{"formula": "monoclinic PtTeSe4", "sg": "C2/m", "xc": "r2SCAN+rVV10", "G_H [GPa]": 16.40, "aggregate Young's modulus Y (VRH) [GPa]": 42.60, "ν (Hill average)": 0.299}
{"formula": "monoclinic HgZnMg4O6", "sg": "C2/m", "xc": "DFT (PBEsol)", "G_H [GPa]": 69.52, "aggregate Young's modulus Y (VRH) [GPa]": 181.1, "highest Γ-point phonon frequency of the simulation cell [cm^-1]": 548.3, "ν (Hill average)": 0.302, "polycrystalline P-wave velocity [km s⁻¹]": 6.321, "transverse sound velocity v_t of the polycrystalline aggregate [km s⁻¹]": 3.364}
{"formula": "monoclinic Hf2GePtS8", "sg": "C2/m", "xc": "MACE-MPA-0 (machine-learned potential)", "G_H [GPa]": 24.36, "aggregate Young's modulus Y (VRH) [GPa]": 62.67, "ν (Hill average)": 0.287, "polycrystalline P-wave velocity [km s⁻¹]": 3.823, "transverse sound velocity v_t of the polycrystalline aggregate [km s⁻¹]": 2.091, "Debye temperature from elastic constants [K]": 248.2}
{"formula": "cubic ordered Hg0.25Mg0.75Se", "sg": "P-43m", "xc": "PET-OMat-S (machine-learned potential)", "G_H [GPa]": 14.55, "aggregate Young's modulus Y (VRH) [GPa]": 39.27, "elastic stiffness c11 [GPa]": 54.81, "elastic stiffness c12 [GPa]": 37.80, "elastic stiffness c44 [GPa]": 20.85, "ν (Hill average)": 0.349}
{"formula": "orthorhombic Au2V3Nb", "sg": "Amm2", "xc": "PET-OMat-S (machine-learned potential)", "G_H [GPa]": 44.16, "aggregate Young's modulus Y (VRH) [GPa]": 121.9, "highest Γ-point phonon frequency of the simulation cell [cm^-1]": 278.1, "excess enthalpy over a mechanical mixture of Fmmm Nb2Au and Fmmm V2Au [meV/atom]": 12.60, "ν (Hill average)": 0.380, "polycrystalline P-wave velocity [km s⁻¹]": 4.497}
{"formula": "monoclinic ordered Cd0.5Zn0.5Se0.25S0.75", "sg": "C2", "xc": "Stillinger-Weber (force field)", "G_H [GPa]": 36.04, "aggregate Young's modulus Y (VRH) [GPa]": 92.31, "ν (Hill average)": 0.281, "polycrystalline P-wave velocity [km s⁻¹]": 4.970, "transverse sound velocity v_t of the polycrystalline aggregate [km s⁻¹]": 2.744, "Debye temperature from elastic constants [K]": 320.0}
{"formula": "triclinic ordered InPSTe1.5Se1.5", "sg": "P1", "xc": "PET-OMAD-S+D3(BJ) (machine-learned potential)", "remark": "doubtful: it relaxed to a cell whose proportions differ from the given one's by over 8%", "G_H [GPa]": 14.51, "aggregate Young's modulus Y (VRH) [GPa]": 37.10, "highest Γ-point phonon frequency of the simulation cell [cm^-1]": 507.8, "excess enthalpy over a mechanical mixture of P1 InPSSe3 and P1 InPSTe3 [meV/atom]": 12.33, "ν (Hill average)": 0.278, "polycrystalline P-wave velocity [km s⁻¹]": 3.038}
{"formula": "orthorhombic ordered InP0.25As0.25Sb0.5", "sg": "Pmm2", "xc": "PET-OMat-S+D3(BJ) (machine-learned potential)", "G_H [GPa]": 21.89, "aggregate Young's modulus Y (VRH) [GPa]": 57.17, "ν (Hill average)": 0.306, "empirically estimated Vickers hardness [GPa]": 3.306, "polycrystalline P-wave velocity [km s⁻¹]": 3.794, "transverse sound velocity v_t of the polycrystalline aggregate [km s⁻¹]": 2.007}
{"formula": "trigonal TiNb2TaN4", "sg": "P3m1", "xc": "PET-MAD-S 1.6 (machine-learned potential)", "G_H [GPa]": 217.3, "aggregate Young's modulus Y (VRH) [GPa]": 508.3, "elastic stiffness c11 [GPa]": 527.9, "elastic stiffness c12 [GPa]": 114.3, "elastic stiffness c13 [GPa]": 85.37, "elastic stiffness c33 [GPa]": 690.8}
{"formula": "B1 lead monoselenide", "experiment": "shear modulus = 25.3 GPa (rock salt, ultrasonic sound velocity), Young's modulus = 66.9 GPa (clausthalite), C11 = 123.7 GPa (rock salt, 298 K), C12 = 19.3 GPa (300 K), C44 = 16.42 GPa (rock salt, 195.8 K), Poisson's ratio = 0.291 (isotropic average of measured elastic constants)", "xc": "HISS", "G_H [GPa]": 32.03, "aggregate Young's modulus Y (VRH) [GPa]": 80.29, "elastic stiffness c11 [GPa]": 133.8, "elastic stiffness c12 [GPa]": 14.41, "elastic stiffness c44 [GPa]": 20.54, "ν (Hill average)": 0.253}
{"formula": "rhombohedral ordered Sn0.6Si0.2Ge0.2", "sg": "R3m", "xc": "GFN1-xTB (tight binding)", "G_H [GPa]": 19.66, "aggregate Young's modulus Y (VRH) [GPa]": 53.51, "elastic stiffness c11 [GPa]": 95.75, "elastic stiffness c12 [GPa]": 51.85, "elastic stiffness c13 [GPa]": 46.52, "elastic stiffness c33 [GPa]": 97.02}
{"formula": "Sc2GaP", "sg": "Cmcm", "xc": "PET-OMat-S (machine-learned potential)", "G_H [GPa]": 42.01, "aggregate Young's modulus Y (VRH) [GPa]": 107.8, "ν (Hill average)": 0.282, "polycrystalline P-wave velocity [km s⁻¹]": 5.853, "transverse sound velocity v_t of the polycrystalline aggregate [km s⁻¹]": 3.223, "Debye temperature from elastic constants [K]": 396.9}
{"formula": "tetragonal ordered Mg0.25Cd0.25Zn0.5Se", "sg": "I-42m", "xc": "PET-OMAD-S (machine-learned potential)", "G_H [GPa]": 20.26, "aggregate Young's modulus Y (VRH) [GPa]": 54.13, "elastic stiffness c11 [GPa]": 69.98, "elastic stiffness c12 [GPa]": 45.90, "elastic stiffness c13 [GPa]": 46.93, "elastic stiffness c33 [GPa]": 74.63}
{"formula": "rhombohedral CaLiTeI", "sg": "R3m", "xc": "PET-OMat-S+D3(BJ) (machine-learned potential)", "G_H [GPa]": 3.09, "aggregate Young's modulus Y (VRH) [GPa]": 8.74, "elastic stiffness c11 [GPa]": 21.23, "elastic stiffness c12 [GPa]": 14.07, "elastic stiffness c13 [GPa]": 14.28, "elastic stiffness c33 [GPa]": 29.69}
{"formula": "tetragonal LaSrS2F", "sg": "P4/nmm", "xc": "PET-MAD-S 1.6 (machine-learned potential)", "remark": "doubtful: the cell is unstable against strain in DFT", "G_H [GPa]": 19.27, "aggregate Young's modulus Y (VRH) [GPa]": 51.86, "elastic stiffness c11 [GPa]": 107.5, "elastic stiffness c12 [GPa]": 37.61, "elastic stiffness c13 [GPa]": 34.78, "elastic stiffness c33 [GPa]": 81.11}
{"formula": "La3Pd4Cd4", "sg": "Immm", "xc": "SevenNet-0 (machine-learned potential)", "G_H [GPa]": 11.76, "aggregate Young's modulus Y (VRH) [GPa]": 33.45, "ν (Hill average)": 0.422, "polycrystalline P-wave velocity [km s⁻¹]": 3.241, "transverse sound velocity v_t of the polycrystalline aggregate [km s⁻¹]": 1.192, "Debye temperature from elastic constants [K]": 140.6}
{"formula": "hexagonal GaAlHf6P", "sg": "P-6", "xc": "MACE-MPA-0 (machine-learned potential)", "G_H [GPa]": 56.81, "aggregate Young's modulus Y (VRH) [GPa]": 148.4, "elastic stiffness c11 [GPa]": 204.0, "elastic stiffness c12 [GPa]": 83.62, "elastic stiffness c13 [GPa]": 107.3, "elastic stiffness c33 [GPa]": 148.9}
{"formula": "tetragonal CuPt2W", "sg": "P4/mmm", "xc": "EAM (force field)", "G_H [GPa]": 47.88, "aggregate Young's modulus Y (VRH) [GPa]": 132.4, "elastic stiffness c11 [GPa]": 291.2, "elastic stiffness c12 [GPa]": 104.3, "elastic stiffness c13 [GPa]": 170.7, "elastic stiffness c33 [GPa]": 216.4}
{"formula": "tetragonal Fe2Sr2OS2H2", "sg": "I4/mmm", "xc": "MACE-MPA-0 (machine-learned potential)", "G_H [GPa]": 25.99, "aggregate Young's modulus Y (VRH) [GPa]": 65.70, "elastic stiffness c11 [GPa]": 107.6, "elastic stiffness c12 [GPa]": 25.14, "elastic stiffness c13 [GPa]": 24.66, "elastic stiffness c33 [GPa]": 64.87}
{"formula": "cubic PbIr7", "sg": "Fm-3m", "xc": "SG4", "G_H [GPa]": 178.7, "aggregate Young's modulus Y (VRH) [GPa]": 454.2, "elastic stiffness c11 [GPa]": 511.0, "elastic stiffness c12 [GPa]": 239.8, "elastic stiffness c44 [GPa]": 215.0, "ν (Hill average)": 0.271}
{"formula": "tetragonal SnMg2Te4", "sg": "I-42m", "xc": "SevenNet-l3i5+D3(BJ) (machine-learned potential)", "remark": "doubtful: it relaxed to a cell whose proportions differ from the given one's by over 8%", "G_H [GPa]": 9.30, "aggregate Young's modulus Y (VRH) [GPa]": 23.59, "elastic stiffness c11 [GPa]": 17.31, "elastic stiffness c12 [GPa]": 11.86, "elastic stiffness c13 [GPa]": 21.68, "elastic stiffness c33 [GPa]": 50.14}
{"formula": "tetragonal lutetium digermanate", "xc": "DFT (PBEsol)", "G_H [GPa]": 64.49, "aggregate Young's modulus Y (VRH) [GPa]": 169.4, "elastic stiffness c11 [GPa]": 272.1, "elastic stiffness c12 [GPa]": 90.51, "elastic stiffness c13 [GPa]": 89.44}
{"formula": "monoclinic BaP4", "sg": "P21/c", "xc": "PET-OMAD-S (machine-learned potential)", "remark": "doubtful: it relaxed to a cell whose proportions differ from the given one's by over 8%", "G_H [GPa]": 15.85, "aggregate Young's modulus Y (VRH) [GPa]": 41.51, "ν (Hill average)": 0.309, "polycrystalline P-wave velocity [km s⁻¹]": 4.186, "transverse sound velocity v_t of the polycrystalline aggregate [km s⁻¹]": 2.200, "Debye temperature from elastic constants [K]": 245.7}
{"formula": "rhombohedral SrS2O6 (strontium dithionate)", "sg": "R3", "xc": "rVV10", "G_H [GPa]": 4.37, "aggregate Young's modulus Y (VRH) [GPa]": 11.49, "elastic stiffness c11 [GPa]": 29.92, "elastic stiffness c12 [GPa]": 19.10, "elastic stiffness c13 [GPa]": -1.38, "elastic stiffness c33 [GPa]": 15.34}
{"formula": "monoclinic TlLiCl4", "sg": "C2/m", "xc": "DFT-LDA", "G_H [GPa]": 12.19, "aggregate Young's modulus Y (VRH) [GPa]": 31.27, "ν (Hill average)": 0.282}
{"formula": "Nb2WTiC4", "sg": "P3m1", "xc": "PET-OMat-S (machine-learned potential)", "remark": "doubtful: the cell is unstable against strain in DFT", "G_H [GPa]": 101.2, "aggregate Young's modulus Y (VRH) [GPa]": 270.3, "elastic stiffness c11 [GPa]": 456.2, "elastic stiffness c12 [GPa]": 167.2, "elastic stiffness c13 [GPa]": 149.0, "elastic stiffness c33 [GPa]": 642.0}
{"formula": "monoclinic Cu2AuPd2", "sg": "C2/m", "xc": "EAM (force field)", "G_H [GPa]": 38.60, "aggregate Young's modulus Y (VRH) [GPa]": 106.9, "ν (Hill average)": 0.384, "polycrystalline P-wave velocity [km s⁻¹]": 4.035, "transverse sound velocity v_t of the polycrystalline aggregate [km s⁻¹]": 1.750, "Debye temperature from elastic constants [K]": 243.3}
{"formula": "Na2HfO3", "sg": "C2/c", "xc": "SevenNet-l3i5 (machine-learned potential)", "G_H [GPa]": 27.59, "aggregate Young's modulus Y (VRH) [GPa]": 71.36, "ν (Hill average)": 0.293, "polycrystalline P-wave velocity [km s⁻¹]": 4.362, "transverse sound velocity v_t of the polycrystalline aggregate [km s⁻¹]": 2.358, "Debye temperature from elastic constants [K]": 316.3}
{"formula": "IrBiO4", "sg": "C2/c", "xc": "MACE-MPA-0 (machine-learned potential)", "G_H [GPa]": 49.26, "aggregate Young's modulus Y (VRH) [GPa]": 120.6, "ν (Hill average)": 0.224, "polycrystalline P-wave velocity [km s⁻¹]": 3.729, "transverse sound velocity v_t of the polycrystalline aggregate [km s⁻¹]": 2.224, "Debye temperature from elastic constants [K]": 312.3}
{"formula": "trigonal Al2Ga3TlSb6", "sg": "P3m1", "xc": "SevenNet-0 (machine-learned potential)", "G_H [GPa]": 13.47, "aggregate Young's modulus Y (VRH) [GPa]": 36.54, "elastic stiffness c11 [GPa]": 59.80, "elastic stiffness c12 [GPa]": 33.85, "elastic stiffness c13 [GPa]": 31.65, "elastic stiffness c33 [GPa]": 68.92}
{"formula": "orthorhombic SnGa2MgN4", "sg": "Pmm2", "xc": "DFT (PBEsol)", "G_H [GPa]": 75.32, "aggregate Young's modulus Y (VRH) [GPa]": 193.7, "ν (Hill average)": 0.286, "polycrystalline P-wave velocity [km s⁻¹]": 6.721, "transverse sound velocity v_t of the polycrystalline aggregate [km s⁻¹]": 3.682}
{"formula": "trigonal GaIn4BN6", "sg": "P3", "xc": "SevenNet-l3i5+D3(BJ) (machine-learned potential)", "G_H [GPa]": 61.62, "aggregate Young's modulus Y (VRH) [GPa]": 162.3, "elastic stiffness c11 [GPa]": 221.0, "elastic stiffness c12 [GPa]": 107.4, "elastic stiffness c13 [GPa]": 98.29, "elastic stiffness c33 [GPa]": 290.4}